First-principles data

HSE predicts that cubic NiCdRb2F6 (Fm-3m) has a sizes of the largest moments within atomic spheres (Ni) of 1.76 μB.
Experiment gives AgFe2Mo3O12 (P-1) an ordered moment of 4.62 μB (triclinic, alpha-NaFe2(MoO4)3 type, for Fe, 5 K, neutron powder diffraction). HSE gives AgFe2Mo3O12 (P-1) a sizes of the largest moments within atomic spheres (Fe) of 4.05 μB.
HSE gives CuMnBr6 (P-1) a sizes of the largest moments within atomic spheres (Mn) of 3.93 μB.
HSE predicts that triclinic V2Gd2O7 (P-1) has a sizes of the largest moments within atomic spheres (Gd) of 6.86 μB and a sizes of the largest moments within atomic spheres (V) of 0.73 μB.
HSE gives trigonal Ta2TiSe2S4 (P3m1) a sizes of the largest moments within atomic spheres (Ta) of 0.39 μB.
HSE gives monoclinic MoCs2F7 (C2/c) a sizes of the largest moments within atomic spheres (Mo) of 0.55 μB.
HSE predicts that SbH2Cl6 (C2/c) has a sizes of the largest moments within atomic spheres (Cl) of 0.20 μB and a sizes of the largest moments within atomic spheres (Sb) of 0.17 μB.
HSE gives orthorhombic PtAg3F8 (C222) a sizes of the largest moments within atomic spheres (Ag) of 0.52 μB and a sizes of the largest moments within atomic spheres (F) of 0.13 μB.
HSE predicts that triclinic KCu4P3O12 (P-1) has a sizes of the largest moments within atomic spheres (Cu) of 0.79 μB.
HSE predicts that Li4Ni3Mn(PO4)4 (Pm) has a sizes of the largest moments within atomic spheres (Mn) of 4.22 μB and a sizes of the largest moments within atomic spheres (Ni) of 1.74 μB.
HSE predicts that tetragonal AgRb2Cl2F2 (I4/mmm) has a sizes of the largest moments within atomic spheres (Ag) of 0.52 μB and a sizes of the largest moments within atomic spheres (Cl) of 0.14 μB.
HSE predicts that rhombohedral FeY2LiO6 (R-3) has a sizes of the largest moments within atomic spheres (Fe) of 2.66 μB.
HSE predicts that YBi2NiO6 (R3) has a sizes of the largest moments within atomic spheres (Ni) of 1.76 μB, a sizes of the largest moments within atomic spheres (O) of 0.20 μB and a sizes of the largest moments within atomic spheres (Bi) of 0.11 μB.
HSE predicts that cubic RhSrF6 (Fm-3m) has a sizes of the largest moments within atomic spheres (Rh) of 0.62 μB.
HSE predicts that AgCuFeO4 (C2/m) has a sizes of the largest moments within atomic spheres (Fe) of 3.38 μB.
HSE gives monoclinic Cu2VO7P (Cm) a sizes of the largest moments within atomic spheres (Cu) of 0.77 μB.
HSE predicts that triclinic TiInTl2Br6 (P-1) has a sizes of the largest moments within atomic spheres (Ti) of 0.87 μB.
HSE predicts that orthorhombic Mn3SiO4F2 (Pnma) has a sizes of the largest moments within atomic spheres (Mn) of 4.23 μB.
Experimentally, MnCa2O4 (I41/acd) has an ordered moment of 2.6 μB (for Mn, 1.5 K, neutron powder diffraction). HSE gives Ruddlesden-Popper MnCa2O4 (I41/acd) a sizes of the largest moments within atomic spheres (Mn) of 2.53 μB.
HSE gives triclinic Ag5Ca2F12 (P-1) a sizes of the largest moments within atomic spheres (Ag) of 0.59 μB and a sizes of the largest moments within atomic spheres (F) of 0.12 μB.
HSE predicts that trigonal RhTlCsF6 (P312) has a sizes of the largest moments within atomic spheres (Rh) of 0.58 μB.
HSE predicts that tetragonal CrRb2I4 (I4/mmm) has a sizes of the largest moments within atomic spheres (Cr) of 3.81 μB.
HSE predicts that monoclinic NiMgBi2O6 (P21/c) has a sizes of the largest moments within atomic spheres (Ni) of 1.70 μB and a sizes of the largest moments within atomic spheres (O) of 0.14 μB.
HSE gives KMnW2O8 (C2/m) a sizes of the largest moments within atomic spheres (Mn) of 3.30 μB.
HSE gives monoclinic TaCrCa2O6 (P21/c) a sizes of the largest moments within atomic spheres (Cr) of 2.44 μB.
HSE gives monoclinic Co2Na2B12O21 (C2/c) a sizes of the largest moments within atomic spheres (Co) of 2.61 μB.
HSE gives monoclinic MnRbCsBr4 (P21/m) a sizes of the largest moments within atomic spheres (Mn) of 4.38 μB.
HSE gives monoclinic RhAg2SrF8 (P2/m) a sizes of the largest moments within atomic spheres (Ag) of 0.26 μB and a sizes of the largest moments within atomic spheres (Rh) of 0.15 μB.
HSE predicts that orthorhombic Na2CoH2P2O6 (P212121) has a sizes of the largest moments within atomic spheres (Co) of 2.65 μB.
HSE gives triclinic Ni2MgAsO6 (P1) a sizes of the largest moments within atomic spheres (Ni) of 1.68 μB.
HSE gives BaPb2MnBr8 (P2/m) a sizes of the largest moments within atomic spheres (Mn) of 4.57 μB.